First-principles data

rock-salt calcium selenide [#225], based on the r²SCAN-rVV10 crystal structure by HSE06 hybrid DFT => calculated band gap Eg 2.96 eV [experiment: band gap = 3.85 eV (NaCl structure, 2 K, indirect, X-Gamma)]
tetragonal Pt12 Ti1 Zn3 [#123] by r2SCAN meta-GGA => D(EF) with spin-orbit interaction 0.81 per eV per atom, cohesion energy calculated with SO coupling 4.93 eV per atom
SrNiSi2 [R-3m] by MS1 => average DOS within approximately ±0.2 eV of the Fermi level 0.295 states/eV per atom, mean Fermi velocity ⟨vF⟩ 6.738 10⁵ m/s
YSc3Ru2 [P4/mmm] by r2SCAN meta-GGA => interband part of Im ε(ω) at a photon energy of 3 eV 11, interband part of Im ε(ω) at a photon energy of 5 eV 9.0
LuVPO [Pmma], -1% biaxial strain in the (100) plane by HSE06 hybrid DFT => maximum atom-resolved spin moment 2.159 μ_B, strain energy 2.830 meV/atom, average in-plane stress (σxx + σyy)/2 (tensile > 0) -2.682 GPa
orthorhombic Hg1 Te4 Zn3 [#31], point defect Te_Hg by HSE06 hybrid DFT (remark: further charges may be stable) => ε(2+/+) − Ev 0.02 eV, Ec − ε(2+/+) 1.63 eV, ε(+/0) − Ev 0.22 eV, Ec − ε(+/0) 1.42 eV, ε(0/2-) − Ev 1.24 eV, Ec − ε(0/2-) 0.40 eV
trigonal Cu2 Ga1 O4 Sc1 [#164], point defect Cu_Sc, at the chemical potential limit most favorable to the defect by r2SCAN with HSE06 band edges => formation energy ΔEf with the Fermi level at the center of the bandgap 0.23 eV
SrMn2S4 [Fdd2] by r2SCAN meta-GGA => vibrational Helmholtz energy A_vib at 50 K 37 meV/atom, vibrational Helmholtz energy A_vib at 100 K 34 meV/atom, vibrational Helmholtz energy A_vib at 200 K 17 meV/atom, vibrational Helmholtz energy A_vib at 298 K -10 meV/atom, vibrational Helmholtz energy A_vib at 600 K -134 meV/atom, vibrational Helmholtz energy A_vib at 1000 K -357 meV/atom
monoclinic Cr2 Mn1 O8 Tl1 [#12] by r2SCAN with spin–orbit coupling => magnetocrystalline anisotropy constant 0.67 MJ/m³, E_MCA 0.79 meV per magnetic atom
trigonal Gd3O(CO3)3(OH) [#159] by PBEsol ΔSCF, scaled to measurement => estimated lowest 4f→5d absorption energy of Ce³⁺ 3.74 eV
tetragonal Ga1 Sc3 Zn2 [#123] by r2SCAN meta-GGA => optical dielectric constant (real part, 633 nm) 0.48, optical dielectric constant (imaginary part, 633 nm) 23
face-centered cubic Pd(100) deposited on cubic PbS(100) by r2SCAN+rVV10 (remark: this method failed a lab check: work of separation) => work of separation 2.01 J/m^2
TiVGe [Pnma], (100) surface, 13.2 Å film by rMS-RPBEl => workfunction 3.01 eV
tetragonal Ag4 Ga1 Mg1 Zn2 [#123], keeping the MgPd4Zn2Ga lattice by r2SCAN meta-GGA => mean distance to the closest neighbouring atom 2.669 angstrom, average distance from the Ag site to its 12 nearest neighbors 2.749 angstrom
cubic antiperovskite Ca3GeO by r2SCAN meta-GGA => B/G 1.16, longitudinal sound velocity vL 6.45 km/s, speed of sound (transverse waves) 4.09 km/s, average sound velocity 4.49 km/s, characteristic Debye temperature Θ 486 K, κL,min 1.1 W/m-K
triclinic Gd1 O4 Ru1 [#2], T/K = 600 by r2SCAN meta-GGA => wavenumber below which modes carry 50% of the heat in a polycrystal with 100 nm grains 63 cm^-1, wavenumber below which modes carry 90% of the heat in a polycrystal with 100 nm grains 283 cm^-1
monoclinic Al1 Te2 Y1 [#6] by r2SCAN+rVV10 => formation energy per atom -1.08 eV per atom
monoclinic Fe1 O5 Se2 [#15] by r2SCAN+U => energy above hull (E_hull) 40 meV/atom, crystallographic density Dx 4.41 g/cm³
K3Ta2AsSe11 [Cc] by r2SCAN+rVV10 => density of states effective mass for electrons 2.6 m_e, electron effective density of states (Nc) at room temperature 1.1e+20 cm⁻³, gap to the next-higher conduction band 0.00 eV, hole effective mass mp* 7.9 m_e, density of states effective mass of holes 11 m_e, 300 K effective density of valence-band states NV 9.3e+20 cm⁻³
CaBePu2N4 [Cmcm] by r2SCAN meta-GGA => plasma energy 1.03 eV, √⟨v_F²⟩ 1.99 ×10⁵ m/s, figure of merit ρ0λ 99.2 ×10⁻¹⁶ Ω m², minimum unscreened plasma frequency 0.63 eV, plasma frequency along the direction where it is highest 1.48 eV, figure of merit ρλ along the optimal transport axis 58.4 ×10⁻¹⁶ Ω m²
NiCu5 [P-3m1], (10-10) surface, 8.7 Å film by HSE06 hybrid DFT => net magnetization 0.15 Bohr magnetons per atom
monoclinic Br6 Mg1 Ti1 Tl1 [#9] by r2SCAN+U+rVV10 => calculated lowest direct bandgap 1.64 eV, calculated SOC-corrected band gap 1.63 eV
monoclinic Ac2 Cd1 Mn1 O6 [#12] by HSE06 hybrid DFT => calculated lowest direct bandgap 3.45 eV, calculated SOC-corrected band gap 3.26 eV
rhombohedral O12 P3 Ta1 V1 [#161] by r2SCAN+U => energy above hull (E_hull) 0.0 meV/atom, crystallographic density Dx 3.72 g/cm³, heat of formation with spin-orbit effects included -2.660 eV per atom